orthorhombic Nb1 Ta1 W2 (Pmmm) was studied in PET-OMAD-S (machine-learned potential), where its ΔE_f equals 0.0 eV/atom.
tetragonal Ca1 Ge2 Pd2 (I4/mmm) (+1.5% isotropic strain within the (001) plane) was studied in DFT-r2SCAN, where its density of states within about 0.2 eV of the Fermi energy equals 0.500 states/eV per atom, its elastic strain energy equals 1.837 meV per atom and its average in-plane normal stress (+ tensile, − compressive) equals 1.171 GPa.
NaBa3BiO6 (R-3c) was studied in r²SCANh, where its theoretical direct gap E_g^dir equals 3.60 eV, its theoretical E_gap with SO coupling equals 3.47 eV, its mass density equals 6.51 g/cm3 and its energy above the lowest-energy combination of other phases equals -109 meV per atom.
hexagonal Ag3 Ga1 (P6₃/mmc) was studied in DFT-r2SCAN, where its mass density equals 9.66 g/cm3, its energy above the lowest-energy combination of other phases equals 27 meV per atom, its energy of cohesion equals 2.85 eV/atom and its D(E_F) equals 0.31 per eV per atom.
Within GW (G0W0@PBE), rock-salt sodium fluoride is found to have a theoretical electronic band gap of 10.6 eV. Measurements on it find a band gap of 11.5 eV.
Within DFT-r2SCAN, trigonal Ge5 Si6 Sn1 (P31m) is found to have an incompressibility of 80 GPa.
orthorhombic In1 Li1 O4 Ti1 (Imma) was studied in DFT-r2SCAN, where its mass density equals 4.68 g/cm3, its energy above the lowest-energy combination of other phases equals 94 meV per atom and its energy of cohesion equals 5.37 eV/atom.
Within DFT (LDA), wurtzite aluminum nitride (-1.5% isotropic strain within the (0001) plane) is found to have a theoretical electronic band gap of 4.7 eV. In experiments on unstrained AlN (hexagonal, P63mc), the band gap is 6.0 eV.
monoclinic Ag2 Li1 S3 Sb1 (Cc) was studied in r²SCAN+rVV10, where its mass density equals 4.97 g/cm3, its energy above the lowest-energy combination of other phases equals 30 meV per atom and its energy of cohesion equals 3.33 eV/atom.
trigonal Ge2 S2 Sb2 Se2 Te1 (P3̄m1) was studied in DFT-HSE06, where its theoretical direct gap E_g^dir equals 1.03 eV and its theoretical E_gap with SO coupling equals 0.89 eV.
trigonal Al3 In2 N6 Sc1 (P3m1) was studied in vdW-DF-C09, where its hole conductivity effective mass (directional harmonic mean) equals 0.589 m_e.
hexagonal C1 N1 Zr2 (P6̄m2) was studied in SevenNet-l3i5 (machine-learned potential), where its ΔE_f equals -1.2 eV/atom.
Within DFT-PBEsol, tetragonal H1 Li1 Pd2 (I4/mmm) is found to have a lowest principal resistivity ρ_min at room temperature (phonon scattering only) of 4.08 uOhm cm, a resistivity anisotropy ρ_max/ρ_min of 1.19, a phonon-limited electrical resistivity at 77 K from the Ziman formula of 0.64 uOhm cm, a phonon-limited temperature coefficient of resistivity α (300 K) of 0.404 % per K, a Drude scattering time τ at room temperature of 25.4 fs and a PBEsol plasma energy of 6.69 eV.
Within PBE+D3(BJ), cristobalite-type boron phosphate (at 1.5 gigapascals) (remark: doubtful) is found to have a hole conductivity effective mass (directional harmonic mean) of 2.318 m_e.
Within DFT-PBE, B2AsSb (R3m) (+3% uniaxial strain along [0001]) is found to have a hole conductivity effective mass (directional harmonic mean) of 0.233 m_e.
rhombohedral Al4C3 (R-3m) (at 8 GPa) was studied in PET-OMat-S (machine-learned potential), where its V/N equals 11 Å³/atom. Experiment gives Al4C3 (R-3m) at ambient pressure a volume of 11.42 Å³/atom (diffraction).
CaNb2B6 (P6/mmm) was studied in DFT-PBE, where its incompressibility equals 228 GPa.
Within DFT-HSE06, tetragonal Ba1 O8 Pb1 W2 (I4̄) is found to have a theoretical electronic band gap of 4.8 eV.
Within DFT-PBE, ringwoodite (magnesium orthosilicate) (+1.6% isotropic strain within the (001) plane) is found to have a theoretical electronic band gap of 4.8 eV. In experiments on unstrained Mg2SiO4 (forsterite, olivine, Pnma), the band gap is 8.8 eV (approximate).
Within HSEsol, a (010)-oriented monoclinic As1 Ga1 In2 Sb2 surface (Cm) (film thickness 9.0 Å) is found to have a theoretical electronic band gap of 1.3 eV.
Within DFT-r2SCAN, tetragonal Fe1 Rh3 (I4/mmm) is found to have a ΔE_f of -0.1 eV/atom.
rhombohedral Br4 Fr3 Ra2 Sb1 (R3̄m) was studied in DFT-HSE06, where its theoretical direct gap E_g^dir equals 1.26 eV.
Within DFT-PBE, SmTaON2 (Pnma) is found to have a ΔE_f of -1.9 eV/atom.
rhombohedral Al2 As1 P1 (R3m) (+3% equibiaxial strain in (0001), other strain components zero) was studied in DFT-PBEsol, where its static dielectric constant equals 12.